DFT results

PBEsol ΔSCF, scaled to measurement gives Li$_2$CaMgAl$_2$N$_4$ [P$\bar{1}$] an estimated E$_{abs}$ (Ce³⁺, lowest 4f→5d) of 1.94 eV.